Simulation summary

TlCoSbF6 (P3, No. 143)
functional: r²SCAN+U shifted to the HSE06 gap
n(0): 1.68
high-frequency dielectric constant ε∞: 2.82
refractive index at 589 nm: 1.71
long-wavelength birefringence: 0.056
Δn(589 nm): 0.063
Abbe number: 34

Sr2CuCoN2 (Pmmm, No. 47)
functional: Boltzmann equation in r²SCAN
mean relative phonon linewidth at 300 K (r2SCAN): 1.1 %

InGa2AlP4 (Pmm2, No. 25)
functional: r²SCAN
minimum optical phonon frequency ω_min at the Γ point (imaginary modes negative): 71.69 1/cm
isotropic average of the lattice thermal conductivity tensor at 300 K: 35.16 W/(m K)
average κL at 300 K (isotopically pure): 35.89 W/(m K)

CaBi2TiO6 (R3, No. 146)
functional: r²SCAN
electron effective mass: 1.63 m0

C13H20O2 (Cc, No. 9)
functional: r²SCAN+rVV10 shifted to the HSE06 gap
principal refractive index at 589 nm (37° from a): 1.59
index of refraction for b-polarized light (589 nm): 1.61
refractive index at 589 nm at 43° to the c axis: 1.67

MnPt6Al (P4/mmm, No. 123)
functional: r²SCAN
electronic density of states at the Fermi level N(EF): 0.78 per eV per atom

CeCrS3 (Pnma, No. 62), evaluated at temperature T = 300 K
functional: r²SCAN
median vg of heat-carrying phonons along the direction of lowest κ: 1.9 km s⁻¹
median τph (heat carriers, lowest-κ direction): 15 ps

Cr3Ge (Pm-3n), -0.5% uniaxial strain along [111]
functional: LDA
density of states within about 0.2 eV of the Fermi energy: 0.749 states/eV per atom

InCrVCl6 (P312)
functional: r²SCAN+U+rVV10
Js: 0.30 T

wolframite-type manganese(II) molybdate
functional: r²SCAN+U
remark: in its own antiferromagnetic order
net magnetic moment μ: 0.0 μ_B/atom

KBPO4F (Cc, No. 9), evaluated at temperature T = 300 K
functional: r²SCAN
50% thermal conductivity accumulation frequency: 122 1/cm
90% thermal conductivity accumulation frequency: 548 1/cm

AgInGeSe4 (I-4, No. 82)
functional: r²SCAN and r²SCAN+rVV10
remark: signs depend on the cell's orientation
r41 Pockels coefficient: 6.11 pm/V
r63 Pockels coefficient: 3.73 pm/V
r51 Pockels coefficient: -1.59 pm/V
r13 Pockels coefficient: -1.30 pm/V

Sb4MnSe8 (R-3m, No. 166), biaxially strained by +0.8% in the (0001) plane
functional: MS0
net magnetic moment μ: 0.3 μ_B/atom

orthorhombic disilicon dinitride oxide, Ni hopping between interstitial positions, q = 0
functional: r²SCAN
remark: this method missed its lab check
migration energy Em parallel to [0 0 1]: 0.66 eV

B2 SmCd
functional: r²SCAN
remark: 4f moments left out
largest atomic magnetic moment: 0.21 μB
Js: 0.11 T
magnitude of the spin polarization at the Fermi level: 33 %
E(lowest non-FM order) − E(FM): 15 meV per magnetic atom
observed: saturation moment per atom = 0.025 μB (polycrystal, 77 K, magnetization)

Sc2CF2 (P-3m1, No. 164), 2D form, thickness 1 layer
functional: r²SCAN+D3(BJ)
energy of cleavage: 0.5 J/m²